Simulation summary

Calculations on CaAc2O4 (space group I4/mmm, no. 139) with HSE06 yield a calculated band gap of 4.02 eV.

Calculations on Ti4RuS8 (space group C2/m, no. 12) with r2SCAN yield a calculated band gap of 0.00 eV.

With HSE06, we obtain for WCo3AlCu (space group I4/mmm) (remark: doubtful: it relaxed to a cell whose proportions differ from the given one's by over 8%) a calculated band gap of 0.00 eV.

With G0W0@PBE, we obtain for Tl2Hg3Se4 (space group C2/c) (on the r2SCAN+rVV10 structure) a calculated band gap of 1.71 eV. Measurements on it find an optical gap of 1.57 eV (at an unstated temperature).

Calculations on Li2AuAlSb2 (space group Pna2_1, no. 33) with HSE06 yield a calculated band gap of 0.74 eV.

Calculations on Ag2FeNpO6 (space group C2/m) with HSE06 yield a calculated band gap of 1.97 eV.

With HSE06, we obtain for Tl4V3F10 (space group I4/mmm, no. 139) a calculated band gap of 2.03 eV.

Calculations on LiLa2AgO2S2 (space group P-4m2) with r2SCAN yield a calculated band gap of 2.74 eV.

Calculations on Y2AgAuTe (space group P-6m2, no. 187) (under 6 GPa) with HSE06 yield a calculated band gap of 0.00 eV.

Calculations on V12Si3As (space group Pmmm, no. 47) with r2SCAN yield a calculated band gap of 0.00 eV.

With DD-RSH-CAM, we obtain for SrMgZn2HF7 (space group Amm2) a calculated band gap of 8.32 eV.

Calculations on Y6PSe3S2 (space group C2/m, no. 12) with HISS yield a calculated band gap of 0.00 eV.